First-principles data

According to DFT-r2SCAN, the magnesium titanium vanadium nitride Mg3Ti2VN6 [P-1] has a net magnetic moment of 0.00 μB/atom.
At the r2SCAN+rVV10 level, CsCl-type TiRu shows a formation energy of -0.84 eV/atom. In experiments on TiRu (Pm-3m), the formation enthalpy is -154 kJ/mol, or -0.798 eV per atom (by calorimetry).
At the r2SCAN with HSE06 band edges level, Y vacancy in Y4Al2O9 [P21/c] (site 4e at 0.41 0.63 0.06) shows a unpaired electrons (charge +2) of 1, a unpaired electrons (charge +1) of 0.00, a unpaired electrons (charge 0) of 1, a unpaired electrons (charge -2) of 1 and a unpaired electrons (charge -3) of 0.00.
At the r2SCAN+SOC level, conduction electrons in β-NbON shows a highest power factor over relaxation time (300 K) of 16 ×10¹⁰ W/(m K² s), a highest power factor over relaxation time (600 K) of 38 ×10¹⁰ W/(m K² s) and a highest power factor over relaxation time (900 K) of 51 ×10¹⁰ W/(m K² s).